[experimental] SiPt2 (I4/mmm, 6 atoms per cell, diffraction): cell volume V = 92.94 Å³, or 15.49 Å³ per atom
[experimental] Ca3Cd8Pt4 (Fm-3m, 120 atoms per cell, 293 K, diffraction): cell volume V = 2466 Å³, or 20.55 Å³ per atom